Within PBEsol+DMFT at 600 K with a fixed double counting, paramagnetic, Bi$_{6}$Mn$_{6}$Li (P$\bar{6}$2m) (double counting: fixed, kelvin: 600) is found to have a DMFT gap in the paramagnetic phase of 0.0 eV, a largest persistent on-site moment along one axis in the paramagnetic DMFT solution of 3.7 μ_B and a largest DMFT instantaneous local moment m$_{inst}$ along the spin quantisation axis of 3.77 μ_B.

TiCoNi2 (P63/mmc) (double counting: fixed, kelvin: 600) was studied in PBEsol+DMFT at 600 K with a fixed double counting, paramagnetic, where its DMFT gap in the paramagnetic phase equals 0.0 eV, its m*/m$_{band}$ (DMFT) equals 1.5, its coefficient of the T-linear electronic heat capacity per formula unit in DMFT equals 14.1 mJ/(mol K²), its largest persistent on-site moment along one axis in the paramagnetic DMFT solution equals 0.4 μ_B and its largest DMFT instantaneous local moment m$_{inst}$ along the spin quantisation axis equals 1.62 μ_B.

Within PBEsol+DMFT at 600 K with a fixed double counting, paramagnetic, Ni2V5S10 (C2/m) (double counting: fixed, kelvin: 600) is found to have a DMFT gap in the paramagnetic phase of 0.0 eV, a m*/m$_{band}$ (DMFT) of 2.1, a coefficient of the T-linear electronic heat capacity per formula unit in DMFT of 106.9 mJ/(mol K²), a largest persistent on-site moment along one axis in the paramagnetic DMFT solution of 1.0 μ_B and a largest DMFT instantaneous local moment m$_{inst}$ along the spin quantisation axis of 2.05 μ_B.

Co$_{8}$H (P$\bar{3}$m1) (double counting: fixed, kelvin: 1200) was studied in PBEsol+DMFT at 1200 K with a fixed double counting, paramagnetic, where its DMFT gap in the paramagnetic phase equals 0.0 eV, its m*/m$_{band}$ (DMFT) equals 1.9, its coefficient of the T-linear electronic heat capacity per formula unit in DMFT equals 114.7 mJ/(mol K²), its largest persistent on-site moment along one axis in the paramagnetic DMFT solution equals 0.9 μ_B and its largest DMFT instantaneous local moment m$_{inst}$ along the spin quantisation axis equals 1.63 μ_B.

alpha-Sr2VO4 (I4/mmm) (u: 7.3, double counting: following, kelvin: 600) was studied in PBEsol+DMFT at 600 K with U = 7.3 eV, paramagnetic, where its DMFT gap in the paramagnetic phase equals 0.0 eV, its m*/m$_{band}$ (DMFT) equals 2.4, its coefficient of the T-linear electronic heat capacity per formula unit in DMFT equals 36.8 mJ/(mol K²), its largest persistent on-site moment along one axis in the paramagnetic DMFT solution equals 0.7 μ_B and its largest DMFT instantaneous local moment m$_{inst}$ along the spin quantisation axis equals 1.57 μ_B. As measured, Sr2VO4 (I4/mmm) has a band gap of 0.2 eV (film, optical conductivity).

Within PBEsol+DMFT at 600 K, paramagnetic, RuSnSr$_{3}$O$_{7}$ (I4mm) (double counting: following, kelvin: 600) is found to have a DMFT gap in the paramagnetic phase of 0.0 eV, a m*/m$_{band}$ (DMFT) of 2.9, a coefficient of the T-linear electronic heat capacity per formula unit in DMFT of 28.7 mJ/(mol K²), a largest persistent on-site moment along one axis in the paramagnetic DMFT solution of 1.3 μ_B and a largest DMFT instantaneous local moment m$_{inst}$ along the spin quantisation axis of 1.90 μ_B.

Ti3VNi4Sn4 (P-43m) (double counting: fixed, kelvin: 600) was studied in PBEsol+DMFT at 600 K with a fixed double counting, paramagnetic, where its DMFT gap in the paramagnetic phase equals 0.0 eV, its m*/m$_{band}$ (DMFT) equals 1.4, its coefficient of the T-linear electronic heat capacity per formula unit in DMFT equals 24.3 mJ/(mol K²), its largest persistent on-site moment along one axis in the paramagnetic DMFT solution equals 0.9 μ_B and its largest DMFT instantaneous local moment m$_{inst}$ along the spin quantisation axis equals 2.15 μ_B.

Ni$_{2}$Mg$_{5}$O$_{8}$ (Immm) (double counting: following, kelvin: 600) was studied in PBEsol+DMFT at 600 K, paramagnetic, where its DMFT gap in the paramagnetic phase equals 1.2 eV.

Within PBEsol+DMFT at 600 K with a fixed double counting, paramagnetic, Ti$_{2}$CoS$_{4}$ (Fd$\bar{3}$m) (double counting: fixed, kelvin: 600) is found to have a DMFT gap in the paramagnetic phase of 0.0 eV, a m*/m$_{band}$ (DMFT) of 3.0, a coefficient of the T-linear electronic heat capacity per formula unit in DMFT of 64.2 mJ/(mol K²), a largest persistent on-site moment along one axis in the paramagnetic DMFT solution of 1.3 μ_B and a largest DMFT instantaneous local moment m$_{inst}$ along the spin quantisation axis of 1.77 μ_B.

Within PBEsol+DMFT at 600 K, paramagnetic, FeRbN$_{2}$ (Fd$\bar{3}$m) (double counting: following, kelvin: 600) is found to have a DMFT gap in the paramagnetic phase of 0.0 eV, a m*/m$_{band}$ (DMFT) of 1.2, a coefficient of the T-linear electronic heat capacity per formula unit in DMFT of 5.4 mJ/(mol K²), a largest persistent on-site moment along one axis in the paramagnetic DMFT solution of 0.2 μ_B and a largest DMFT instantaneous local moment m$_{inst}$ along the spin quantisation axis of 1.79 μ_B.

cubic perovskite strontium chromite (Pm$\bar{3}$m) (double counting: following, kelvin: 600) was studied in PBEsol+DMFT at 600 K, paramagnetic, where its DMFT gap in the paramagnetic phase equals 0.0 eV, its m*/m$_{band}$ (DMFT) equals 3.2, its coefficient of the T-linear electronic heat capacity per formula unit in DMFT equals 24.8 mJ/(mol K²), its largest persistent on-site moment along one axis in the paramagnetic DMFT solution equals 1.7 μ_B and its largest DMFT instantaneous local moment m$_{inst}$ along the spin quantisation axis equals 2.26 μ_B.

barium monoferrite (BaFe$_{2}$O$_{4}$) (Ama2) (double counting: following, kelvin: 600) was studied in PBEsol+DMFT at 600 K, paramagnetic, where its DMFT gap in the paramagnetic phase equals 3.9 eV, its largest persistent on-site moment along one axis in the paramagnetic DMFT solution equals 4.6 μ_B and its largest DMFT instantaneous local moment m$_{inst}$ along the spin quantisation axis equals 4.67 μ_B.